First-principles data

compound & symmetry & case & measured & functional & volume [Å³ per atom] \\
\hline
Ba2TbWO6 & C2/m & - & - & r2SCAN+U & 15.1 \\
Hf3VPd4Sn4 & P-43m & - & - & r²SCAN & 20.7 \\
ZnCrF6 & R-3 & -2.4% uniaxial strain along [0001] & - & GGA-PBEsol & 12.1 \\
Au2GaBi & C2/m & - & - & r²SCAN & 21.7 \\
CoIn11W12O48 & Cmmm & - & - & r2SCAN+U & 12.0 \\
Sc3Cu4Ga7 & C2/m & - & - & r²SCAN & 15.7 \\
Ti2Pd2GaBi & I-42d & - & - & r²SCAN & 19.2 \\
hexagonal LiO & P63/mmc & -1.5% uniaxial strain along [1-100] & unstrained LiO (P63/mmc): volume 8.47 Å³/atom (diffraction) & HSE & 7.9 \\